First-principles data

We ran harmonic phonons (r²SCAN+rVV10, with PBE+U's Born charges) on cubic europium dichloride and found that its lowest zone-center optical phonon frequency from r2SCAN (imaginary modes shown as negative) is 130 cm^-1, its highest zone-centre mode frequency from r²SCAN, neglecting LO–TO splitting is 196 cm^-1, its lowest cell-doubling phonon frequency (r2SCAN, negative if imaginary) is 53 cm^-1, its max. imag. phonon freq. (r2SCAN, listed as negative, 0 if none) is 0 cm^-1, its maximum phonon frequency (r2SCAN) is 219 cm^-1 and its first moment of the normalized r2SCAN phonon density of states is 132 cm^-1.
We ran r²SCAN on sodium barium rhodium hydride (NaBaRhH<sub>6</sub>) (F-43m) and found that its density is 3.80 g/cm³, its energy above the lowest-energy combination of other phases is -25 meV atom⁻¹ and its cohesive energy of the solid is 3.07 eV/atom.
When a nanosheet of Sc<sub>4</sub>COCl<sub>4</sub> (P2/m) (2L) is calculated with PBE+D3(BJ), the cleavage energy E<sub>cl</sub> is 0.31 J/m².
When intermetallic CsSrBi<sub>6</sub> (R-3m) is calculated with r²SCAN, the magnetic moment per atom is 0.00 μ_B/atom.
We ran r²SCAN+rVV10 on MnEuSbF (P4/nmm) and found that its calculated energy gap is 0.12 eV.
When Sn (Imma) is calculated with LDA, the volume is 26.4 Å³/atom. As measured, Sn (I41/amd) has a volume of 27.06 Å³/atom (298 K, diffraction).
We ran r²SCAN+rVV10 on zirconium ruthenium telluride (Zr<sub>6</sub>RuTe<sub>2</sub>) (P-62m) and found that its density is 7.76 g/cm³, its energy above the lowest-energy combination of other phases is 2 meV atom⁻¹, its cohesive energy of the solid is 5.97 eV/atom and its density of states at the Fermi level is 0.66 per eV per atom.
When beryllium hafnium oxide (BeHfO<sub>3</sub>) (Pnma) is calculated with HSE06, the calculated direct band gap is 6.54 eV, the density is 9.06 g/cm³ and the energy above the lowest-energy combination of other phases is 268 meV atom⁻¹.